Simulation summary

Q: What does hybrid DFT (HSE06) give for Bi2 Ge2 S5 (P3̄m1, no. 164) (+1.2% biaxial strain in the (0001) plane)?
A: The calculated Eg (direct) is 1.056 eV and the median optical transition energy is 3.211 eV.

Q: What does DFT (r2SCAN) give for YNiSb (F-43m) (at 300 K)?
A: The median mean free path of heat carriers is 24 nm, the κ-weighted median phonon speed is 2.6 km s⁻¹ and the median lifetime of heat-carrying phonons is 9.3 ps.

Task: estimate the DFT (r2SCAN) result for Ag1 O1 S1 Sb1 (P2₁, no. 4).
Answer: average volume per atom 22 Å³ per atom

Q: What does SCAN+rVV10 give for Al1 Na1 Po1 Te1 (Ima2, no. 46)?
A: The conduction-band effective mass is 0.27 mₑ.

Q: What does r2SCAN with HSE06 band edges give for Li on Zn's site in Zn2Si2As3P (C2)?
A: The (0/−1) charge transition level above the VBM is 0.03 eV and the (0/−1) charge transition level below the CBM is 1.76 eV.

Q: What does DFT (r2SCAN) give for Os2 Y1 (Fd3̄m, no. 227)?
A: The ΔHf is -0.3 eV per atom.
Measurements on Os2 Y1 (P63/mmc) find a formation enthalpy of -74.4 kJ/mol (powder, direct synthesis calorimetry at 1473 K).

Task: estimate the DFT (r2SCAN) result for HfSn2 (P6222).
Answer: r2SCAN product λ⟨ω²⟩ of EPC constant and mean square phonon frequency 66 meV² and logarithmically averaged phonon energy ħω_log 12.1 meV

Task: estimate the r2SCAN+rVV10 with HSE06 band edges result for Li at an interstitial site (Liᵢ) in α-vanadia (in the growth that favours it most) (remark: further charges may be stable).
Answer: defect formation energy ΔHD,q (q = +1, EF = EV) -2.20 eV and defect formation energy ΔHD,q (q = 0, EF = EV) 0.63 eV